Calculated properties

Formula & Space group & Case & experiment & Functional & Result \\
\hline
Ca8AgPd3 & P422 & - & - & PET-MAD-S 1.6 (machine-learned potential) & elastic modulus C$_{44}$ 12.16 GPa; VRH Poisson's ratio 0.312; speed of sound (longitudinal, polycrystalline) 3.903 km s⁻¹; aggregate shear-wave velocity V$_{S}$ 2.042 km s⁻¹; elastic-constant Debye temperature T$_{D}$ 222.7 K \\
HgMg$_{4}$SSe$_{4}$ & R3m & - & - & PET-OMAD-S (machine-learned potential) & elastic modulus C$_{44}$ 10.41 GPa; VRH Poisson's ratio 0.381; speed of sound (longitudinal, polycrystalline) 3.955 km s⁻¹; aggregate shear-wave velocity V$_{S}$ 1.735 km s⁻¹; elastic-constant Debye temperature T$_{D}$ 197.1 K \\
SrGe$_{2}$Se$_{3}$ & P$\bar{3}$m1 & - & - & PET-OMat-S (machine-learned potential) & elastic modulus C$_{44}$ 45.58 GPa; VRH Poisson's ratio 0.242; speed of sound (longitudinal, polycrystalline) 4.265 km s⁻¹; aggregate shear-wave velocity V$_{S}$ 2.490 km s⁻¹; elastic-constant Debye temperature T$_{D}$ 278.6 K \\
ordered CdS$_{0.2}$Se$_{0.8}$ & R3m & - & - & Stillinger-Weber (force field) & elastic modulus C$_{44}$ 30.58 GPa; VRH Poisson's ratio 0.250; speed of sound (longitudinal, polycrystalline) 4.213 km s⁻¹; aggregate shear-wave velocity V$_{S}$ 2.432 km s⁻¹; elastic-constant Debye temperature T$_{D}$ 267.7 K \\
BaPdTe & I4$_{1}$md & - & - & PET-OMAD-S (machine-learned potential) & elastic modulus C$_{44}$ 19.65 GPa; VRH Poisson's ratio 0.318; speed of sound (longitudinal, polycrystalline) 3.448 km s⁻¹; aggregate shear-wave velocity V$_{S}$ 1.783 km s⁻¹; elastic-constant Debye temperature T$_{D}$ 194.2 K \\
MgHg$_{3}$S$_{2}$Te$_{2}$ & R3m & - & - & PET-OMAD-S (machine-learned potential) & elastic modulus C$_{44}$ 13.39 GPa; VRH Poisson's ratio 0.363; speed of sound (longitudinal, polycrystalline) 3.102 km s⁻¹; aggregate shear-wave velocity V$_{S}$ 1.440 km s⁻¹; elastic-constant Debye temperature T$_{D}$ 157.2 K \\
Re$_{3}$Si & Fm$\bar{3}$m & - & - & HSEsol & elastic modulus C$_{44}$ 72.51 GPa; VRH Poisson's ratio 0.407; speed of sound (longitudinal, polycrystalline) 5.100 km s⁻¹; aggregate shear-wave velocity V$_{S}$ 2.021 km s⁻¹; elastic-constant Debye temperature T$_{D}$ 285.1 K \\
Lu6TaO12 & R-3 & - & - & DFT-PBEsol & elastic modulus C$_{44}$ 69.26 GPa; maximum phonon frequency at Γ (simulation cell) 763.3 cm-1; VRH Poisson's ratio 0.313; speed of sound (longitudinal, polycrystalline) 5.211 km s⁻¹; aggregate shear-wave velocity V$_{S}$ 2.718 km s⁻¹; elastic-constant Debye temperature T$_{D}$ 389.3 K \\
WC-type niobium nitride & - & at p = 5 GPa & NbN (hexagonal epsilon-NbN, P63/mmc) at ambient pressure: Poisson's ratio 0.272 (ceramic, 300 K, ultrasonic interferometry), longitudinal speed of sound 8.77 km/s (ceramic, 300 K, ultrasonic interferometry), transverse speed of sound 4.91 km/s (ceramic, 300 K, ultrasonic interferometry), Debye temperature 738 K (ceramic, 300 K, from elastic constants, ultrasonic interferometry) & PET-OMAD-S (machine-learned potential) & elastic modulus C$_{44}$ 195.7 GPa; VRH Poisson's ratio 0.245; speed of sound (longitudinal, polycrystalline) 8.275 km s⁻¹; aggregate shear-wave velocity V$_{S}$ 4.811 km s⁻¹; elastic-constant Debye temperature T$_{D}$ 726.0 K \\
Mo$_{3}$Ru$_{2}$Ni & P$\bar{6}$m2 & - & - & PET-OMat-S (machine-learned potential) & elastic modulus C$_{44}$ 94.04 GPa; VRH Poisson's ratio 0.356; speed of sound (longitudinal, polycrystalline) 5.612 km s⁻¹; aggregate shear-wave velocity V$_{S}$ 2.656 km s⁻¹; elastic-constant Debye temperature T$_{D}$ 366.1 K \\
TcBa2S4 & I4/mmm & - & - & SevenNet-l3i5 (machine-learned potential) & elastic modulus C$_{44}$ 20.56 GPa; VRH Poisson's ratio 0.307; speed of sound (longitudinal, polycrystalline) 4.262 km s⁻¹; aggregate shear-wave velocity V$_{S}$ 2.247 km s⁻¹; elastic-constant Debye temperature T$_{D}$ 254.8 K \\
Nb$_{3}$V$_{3}$Pt$_{2}$ & R32 & - & - & MACE-MPA-0 (machine-learned potential) & elastic modulus C$_{44}$ 84.75 GPa; VRH Poisson's ratio 0.337; speed of sound (longitudinal, polycrystalline) 5.275 km s⁻¹; aggregate shear-wave velocity V$_{S}$ 2.615 km s⁻¹; elastic-constant Debye temperature T$_{D}$ 348.1 K \\
Ga$_{7}$AlAs$_{7}$Sb & R3m & - & - & PET-MAD-S 1.6+D3(BJ) (machine-learned potential) & elastic modulus C$_{44}$ 35.32 GPa; VRH Poisson's ratio 0.245; empirically predicted hardness H$_{V}$ 5.939 GPa; speed of sound (longitudinal, polycrystalline) 4.735 km s⁻¹; aggregate shear-wave velocity V$_{S}$ 2.750 km s⁻¹; elastic-constant Debye temperature T$_{D}$ 318.6 K \\
Ni$_{2}$CuGa$_{3}$ & P$\bar{3}$m1 & - & - & PET-OMat-S (machine-learned potential) & elastic modulus C$_{44}$ 29.38 GPa; VRH Poisson's ratio 0.395; speed of sound (longitudinal, polycrystalline) 4.522 km s⁻¹; aggregate shear-wave velocity V$_{S}$ 1.883 km s⁻¹; elastic-constant Debye temperature T$_{D}$ 271.4 K \\
HfPtGa & P-6m2 & - & - & PET-OMat-S (machine-learned potential) & elastic modulus C$_{44}$ 47.72 GPa; maximum phonon frequency at Γ (simulation cell) 232.7 cm-1; VRH Poisson's ratio 0.346; speed of sound (longitudinal, polycrystalline) 3.716 km s⁻¹; aggregate shear-wave velocity V$_{S}$ 1.803 km s⁻¹; elastic-constant Debye temperature T$_{D}$ 232.7 K \\
Sc$_{3}$Ir$_{2}$Cd$_{3}$ & P$\bar{6}$2m & - & - & MACE-MPA-0 (machine-learned potential) & elastic modulus C$_{44}$ 35.00 GPa; VRH Poisson's ratio 0.319; speed of sound (longitudinal, polycrystalline) 3.968 km s⁻¹; aggregate shear-wave velocity V$_{S}$ 2.044 km s⁻¹; elastic-constant Debye temperature T$_{D}$ 252.9 K \\